Formula; Symmetry; Case; Method; Result; experimental value
rubidium tantalum telluride RbTa₃Te₃; #11; -; r2SCAN+rVV10; "density 8.27 g/cm³; energy above competing phases 9 meV/atom; cohesive energy 5.31 eV/atom; states at Fermi level 0.50 per eV per atom"; -
W-Mo compound W₃Mo; #221; -; PET-MAD-S 1.6 (machine-learned potential); energy of formation 0.55 eV per atom; -
osmium silicide Os₇Si; #187; -; r2SCAN; energy of formation 0.15 eV per atom; -
scandium silver sulfide ScAgS₂; #156; -; SevenNet-0 (machine-learned potential); lowest optical phonon at the zone centre (negative if imaginary) 42.00 cm⁻¹; -
Ti-Mn-Co compound TiMnCo; #74; -; r2SCAN; "density 6.62 g/cm³; energy above competing phases 41 meV/atom; cohesive energy 4.47 eV/atom; states at Fermi level 0.54 per eV per atom"; -
sodium scandium sulfide NaScS₂; #194; carriers: holes; PBEsol, with the gap widened to HSE06's; "electronic permittivity with the gap widened to HSE06's 5.3; static permittivity with the gap widened to HSE06's 16.3"; -
α-lead(II) oxide; -; -; vdW-DF-cx; calculated band gap 1.30 eV; band gap 1.94 eV (300 K, optical absorption)
scandium indium gallium nitride ScInGa₂N₄; #6; C at the N position (C(N)) (site 4 of 4), 1 in 16; PBEsol; "lattice constant a 5.359 Å; lattice constant b 3.357 Å; lattice constant c 5.827 Å; mean distance from the doped site to its 4 nearest neighbours 2.109 Å; change in volume per atom 0.753 %"; -